At the r²SCAN level, UNi2 (space group P6/mmm) shows a ΔEf of -0.12 eV/atom. Experiment gives UNi2 (P63/mmc) a formation enthalpy of -113.7 kJ/mol (295 K, solution calorimetry in liquid aluminium).

According to r²SCAN, orthorhombic Al3La5Ni2 (space group Cmcm, no. 63) has a ΔEf of -0.42 eV/atom.

According to r²SCAN, TiMn2Ge2 (space group I4/mmm) has a ΔEf of -0.22 eV/atom.

According to r²SCAN, cubic BiZr3 (space group Pm-3n, no. 223) has a ΔEf of -0.27 eV/atom.

According to r²SCAN, tetragonal AlGaNa (space group P4/nmm, no. 129) has a ΔEf of -0.12 eV/atom.

At the DFT-LDA level, a sheet of VTe2 (remark: doubtful: it includes the strain energy of another functional's geometry) shows a ΔEf of -0.22 eV/atom.

At the r²SCAN level, NbOCl3 (space group Ama2) shows a ΔEf of -1.89 eV/atom. As measured, NbOCl3 (P42/mnm) has a formation enthalpy of -887 kJ/mol (298 K).

At the r²SCAN+rVV10 level, monoclinic F8GeTh (space group Cm, no. 8) shows a ΔEf of -3.50 eV/atom.